Al6PbSi4 (space group R-3c) was studied in r²SCAN, where its density equals 3.98 g cm⁻³, its decomposition energy ΔEd (compound minus competing phases) equals 325 meV per atom, its E_coh equals 3.59 eV per atom and its density of states at the Fermi energy equals 0.41 per eV per atom.
Experiment gives CaTiN2 (Pmmn) a volume of 13.41 Å³/atom (293 K, diffraction). CaTiN2 (space group I-42d) was studied in PBE, where its volume equals 14.6 Å³ per atom.
Within r²SCAN, Ca2YOF5 (space group P3m1) is found to have a density of 3.90 g cm⁻³, a decomposition energy ΔEd (compound minus competing phases) of 25 meV per atom and an E_coh of 5.93 eV per atom.
In the lab, InI (Cmcm) shows a volume of 37.20 Å³/atom (diffraction). Within r²SCAN, indium(I) iodide (space group Fm-3m) is found to have a volume of 42.4 Å³ per atom.
Within r2SCAN+rVV10, K2GeAs2 (space group Ibam) is found to have a density of 3.31 g cm⁻³ and an E_coh of 2.92 eV per atom.
Within r²SCAN, Y2Zn3P4 (space group P21/m) is found to have a calculated electronic band gap of 0.00 eV.
ScMnGe (space group P-62m) was studied in PBE, where its density equals 5.81 g cm⁻³, its E_coh equals 4.47 eV per atom and its density of states at the Fermi energy equals 0.54 per eV per atom.
Experimentally, Pt2Si (I4/mmm) has a volume of 15.49 Å³/atom (diffraction). Pt2Si (space group I4/mmm) was studied in r²SCAN, where its volume equals 15.4 Å³ per atom.
In the lab, PdBi2 (froodite, C2/m) shows a density of 11.5 g/cm³ (synthetic, measured). Within r²SCAN, PdBi2 (space group Fm-3m) is found to have a density of 11.05 g cm⁻³, a decomposition energy ΔEd (compound minus competing phases) of -15 meV per atom, an E_coh of 3.10 eV per atom and a density of states at the Fermi energy of 0.35 per eV per atom.
Within HSE06, MgHfTe3 (space group Fddd) is found to have a calculated electronic band gap of 0.38 eV.
CuP2SbSe6 (space group C2) was studied in r2SCAN+rVV10, where its mh* (harmonic average over directions) equals 0.639 mₑ.
Measurements on Tl2HgSnTe4 (I-42m) find a volume of 31.54 Å³/atom (175 K, diffraction). Tl2HgSnTe4 (space group I-42m) was studied in r2SCAN+rVV10, where its volume equals 32.5 Å³ per atom.
Within PBEsol+D3(BJ), BeCdSSe (space group P3m1) is found to have a Debye temperature from elastic constants of 288.0 K.
Within r²SCAN, Ca3SbN (space group R-3m) is found to have a total magnetic moment per atom of 0.00 μ_B/atom.
Within PBEsol on HSE06 bands with spin–orbit coupling, CdZn3O4 (space group P-43m) is found to have a 300 K electron mobility averaged over x, y and z of 330.7 cm²/(V s).
Within r²SCAN, Cs2NbVSe6 (space group Cm) is found to have a density of 4.80 g cm⁻³, a decomposition energy ΔEd (compound minus competing phases) of 20 meV per atom and an E_coh of 3.86 eV per atom.
YRh3Si2 (space group Imma) was studied in r2SCAN+rVV10, where its current spin polarization P (majority minus minority) equals 0.0 %, its rms electron velocity at the Fermi level equals 5.33 10⁵ m/s, its smallest unscreened plasma frequency for any polarisation direction equals 1.89 eV, its electron mean free path–resistivity product λρ_0 equals 38.2 10⁻¹⁶ Ω m², its best-axis resistivity scaling figure of merit ρ0 × λ equals 22.2 10⁻¹⁶ Ω m² and its ρλ along the worst axis equals 61.0 10⁻¹⁶ Ω m².
KCO (space group I4/mmm) was studied in r²SCAN, where its volume equals 16.2 Å³ per atom.
CaCdSi2P4 (space group I-4) was studied in r²SCAN, where its density equals 3.15 g cm⁻³, its decomposition energy ΔEd (compound minus competing phases) equals 76 meV per atom and its E_coh equals 3.73 eV per atom.
vanadyl hydroxide (space group C2/c) was studied in r2SCAN+rVV10, where its total magnetic moment per atom equals 0.00 μ_B/atom.
Y2OsC2 (space group Pnma) was studied in r²SCAN, where its density equals 8.04 g cm⁻³, its decomposition energy ΔEd (compound minus competing phases) equals -38 meV per atom, its E_coh equals 6.81 eV per atom and its density of states at the Fermi energy equals 0.49 per eV per atom.
Within PBEsol, pyrite iridium oxide(001) surface (t_film = 9.7 Å) is found to have a surface energy σ of 2.05 J/m^2.
Within r2SCAN+U, MnFeO3 (space group C2) is found to have a maximal altermagnetic spin-splitting energy of 0.19 eV, an average AM spin splitting of 0.051 eV and a stabilization energy of the best altermagnetic state over the best non-altermagnetic state of 37.8 meV per magnetic atom.
zinc silicon nitride (space group R3m) (-4.5% biaxial strain parallel to (0001)) was studied in PBEsol, where its volume equals 9.7 Å³ per atom.
AuIn2 (space group Fm-3m) (+2% [110] uniaxial strain, lateral dimensions fixed) was studied in PBEsol, where its electron-phonon coupling parameter equals 0.411 and its mean free path le of conduction electrons at 300 K equals 14.73 nm.
Within PW91, LiBC (space group P63/mmc) (at 6 GPa) is found to have a calculated electronic band gap of 0.88 eV.
Within r2SCAN+rVV10, Cs2ZnSiTe4 (space group P2/c) is found to have a volume of 39.1 Å³ per atom.
Within r2SCAN+U+rVV10, K2MnVCl6 (space group Pmc21) is found to have a calculated direct gap Eg^dir of 3.29 eV.
Within r2SCAN+rVV10, KSnP (space group P63mc) is found to have an E_f of -0.47 eV per atom.
Within PET-OMat-S+D3(BJ) (machine-learned potential), ScYN2 (space group R3m) (remark: without LO-TO splitting) is found to have a maximum zone-center phonon frequency (no LO-TO splitting) of 593 cm-1.
In2GaAlSbAs3 (space group Cm) (ε_[100] = -4.5%, uniaxial) was studied in r2SCAN+D3(BJ), where its calculated smallest direct gap equals 0.326 eV.
CaGaSiH (space group P3m1) (biaxially strained by +3% in the (0001) plane, cell otherwise fixed) was studied in PBEsol (remark: doubtful), where its average in-plane normal stress (+ tensile, − compressive) equals 5.411 GPa.